Computed values

MAX-phase V2GaC(0001)/rhombohedral InGaZnO4(11-20) stack
functional: r2SCAN+rVV10
remark: this method failed a lab check: work of separation
work of separation (WoS): 3.31 J/m2

CsGd(SO4)2 [R32, no. 155]
functional: DFT-HSE06
computed smallest direct band-gap energy Eg,dir: 7.31 eV

C8H17B10NO [P2_1, no. 4]
functional: r2SCAN with spin–orbit coupling
spin-splitting energy ΔE (VB): 0.00 meV
conduction-electron spin splitting: 0.00 meV

La3Ru2Ga3 [C2/m, no. 12]
functional: DFT-r2SCAN
unscreened plasma frequency: 2.91 eV
root-mean-square Fermi velocity: 3.81 ×10⁵ m/s
bulk resistivity × electron mean free path: 23.4 ×10⁻¹⁶ Ω m²
ωp,min: 2.26 eV
ħω_p (max): 3.46 eV
ρλ along the most favorable axis: 17.0 ×10⁻¹⁶ Ω m²

a-ZrO2, substitutional Pb on the Zr site, site-mean value, EF = 0 eV relative to the VBM, reservoirs fcc Pb and hexagonal ω-Zr
functional: DFT-r2SCAN
remark: the same calculation in HSE06 failed its lab check; a learned potential made the glass
formation energy of the defect with charge +1: 8.37 eV
formation energy of the defect with charge 0: 8.67 eV
formation energy of the defect with charge -1: 10.90 eV
formation energy of the defect with charge -2: 12.61 eV

Ag2HgSnS4 [I-42m, no. 121], Sn vacancy, Δμ at the growth limit of lowest defect ΔHf
functional: r2SCAN+rVV10 with HSE06 band edges
remark: further charges may be stable
E_form (EF at midgap): 1.95 eV

Sc3CoRh2 [P4/mmm]
functional: DFT-r2SCAN
volume-normalized absorption cross section of a small nanosphere in water (400–700 nm): 18 μm²/μm³
volume-normalized absorption cross section of a small nanosphere in water (700–1350 nm): 6.4 μm²/μm³

Zr2AuZn2 [C2/m, no. 12]
functional: DFT-r2SCAN
reflectance at 450 nm: 50 %
reflectance at 550 nm: 53 %
reflectance at 633 nm: 57 %
reflectance at 650 nm: 57 %

TeS7Cl2 [Pnma, no. 62]
functional: r2SCAN+rVV10
principal EFG component Vzz at the Te site: 44.4 ×10²¹ V/m²
Te-site field-gradient asymmetry parameter: 0.68

V2FeGe [Ama2, no. 40]
functional: DFT-r2SCAN
ΔHf: -0.25 eV/atom

IrCo7 [Fm-3m, no. 225]
functional: HISS
min. optical phonon freq. at Γ (imag. as negative): 64.41 cm-1

ZnBe2Se3 [Cc, no. 9]
functional: a hybrid's calculation of manganese's light (HSE06 ΔSCF on r2SCAN+U's structure, scaled to measurement)
Mn²⁺ emission energy: 2.051 eV